DFT results

1. Na2CeS3 in C2/m: DFT-r2SCAN constant-volume heat capacity at 50 K 39.0 J/(mol K), constant-volume heat capacity at 100 K 93.0 J/(mol K), constant-volume heat capacity at 200 K 130.8 J/(mol K), constant-volume heat capacity at 298 K 140.4 J/(mol K), constant-volume heat capacity at 600 K 147.6 J/(mol K), constant-volume heat capacity at 1000 K 148.8 J/(mol K)
2. Ru₂NpSi₂ in I4/mmm: DFT-r2SCAN hull distance 0.0 meV atom⁻¹, energy of cohesion 6.12 eV atom⁻¹, DOS(E_F) 0.50 per eV per atom, band value of the electronic specific heat coefficient 5.90 mJ/(mol K²), calculated density 9.78 g/cm3, formation enthalpy with spin-orbit coupling -0.846 eV atom⁻¹
3. NiLaO₃ in R-3c, under biaxial strain of +1.5% in the (0001) plane: PBEsol+DMFT linear specific heat coefficient γ 10.345 mJ/(mol K²); vs observed: NiLaO3 (R-3c): Sommerfeld coefficient 11.7 mJ/(mol K²) (on a single crystal)
4. amorphous Sb48Se52: r2SCAN+rVV10 (remark: a learned potential made the glass) phonon contribution to the entropy at room temperature 5.50 k_B per atom, zero-point vibrational energy 21.1 meV atom⁻¹
5. Hf4RhZn in P4/mmm, +2% biaxial strain in the (001) plane: PBEsol+DMFT linear specific heat coefficient γ 8.334 mJ/(mol K²)
6. In₄Mg₄Ba₅ in I4/m: DFT-r2SCAN hull distance 50 meV atom⁻¹, energy of cohesion 2.42 eV atom⁻¹, DOS(E_F) 0.75 per eV per atom, band value of the electronic specific heat coefficient 22.9 mJ/(mol K²), calculated density 4.47 g/cm3
7. Au₈Pt₂Mg in C2/m: DFT-r2SCAN hull distance 68 meV atom⁻¹, energy of cohesion 3.82 eV atom⁻¹, DOS(E_F) 0.34 per eV per atom, band value of the electronic specific heat coefficient 8.9 mJ/(mol K²), calculated density 17.74 g/cm3, formation enthalpy with spin-orbit coupling -0.145 eV atom⁻¹
8. InP₂S₆ in R3: r2SCAN+rVV10 constant-volume heat capacity at 50 K 54.9 J/(mol K), constant-volume heat capacity at 100 K 112.5 J/(mol K), constant-volume heat capacity at 200 K 169.2 J/(mol K), constant-volume heat capacity at 298 K 193.5 J/(mol K), constant-volume heat capacity at 600 K 215.1 J/(mol K), constant-volume heat capacity at 1000 K 221.4 J/(mol K)